Simulation summary

Pt, element: Pt by PBEsol, harmonic, at constant volume -> harmonic heat capacity at 298 K by PBEsol 24.2 J/(mol K) [experimental value: heat capacity 26.1 J/(mol K) (fcc, 293 K)]
B1 ScSb by PBEsol, harmonic, at constant volume -> harmonic heat capacity at 298 K by PBEsol 47.4 J/(mol K)
Rh4Zn3Sn in P4/mmm, element: Zn by PBEsol, harmonic, at constant volume -> harmonic heat capacity at 298 K by PBEsol 188.0 J/(mol K)
Hf4NbGe4 in No. 62, element: Ge by PBEsol, harmonic, at constant volume -> harmonic heat capacity at 298 K by PBEsol 211.5 J/(mol K)
orthorhombic CaTiO3 by PBEsol, harmonic, at constant volume -> harmonic heat capacity at 298 K by PBEsol 98.5 J/(mol K) [experimental value: heat capacity 97.65 J/(mol K) (298.15 K, evaluated compilation)]
YCu in Pm-3m by PBEsol, harmonic, at constant volume -> harmonic heat capacity at 298 K by PBEsol 48.6 J/(mol K)
ZnMn4N5 in No. 87 by PBEsol, harmonic, at constant volume -> harmonic heat capacity at 298 K by PBEsol 205 J/(mol K)
Li2PbGeS4 in No. 121 by PBEsol, harmonic, at constant volume -> harmonic heat capacity at 298 K by PBEsol 177.6 J/(mol K)
LiCoPd2 in No. 187 by PBEsol, harmonic, at constant volume -> harmonic heat capacity at 298 K by PBEsol 90.8 J/(mol K)
K3Au3Sb2 in No. 166 by PBEsol, harmonic, at constant volume -> harmonic heat capacity at 298 K by PBEsol 196.0 J/(mol K)
MnFe4Si3 in No. 38 by PBEsol, harmonic, at constant volume -> harmonic heat capacity at 298 K by PBEsol 172.0 J/(mol K)
SrGdBi in No. 139 by PBEsol, harmonic, at constant volume -> harmonic heat capacity at 298 K by PBEsol 73.8 J/(mol K)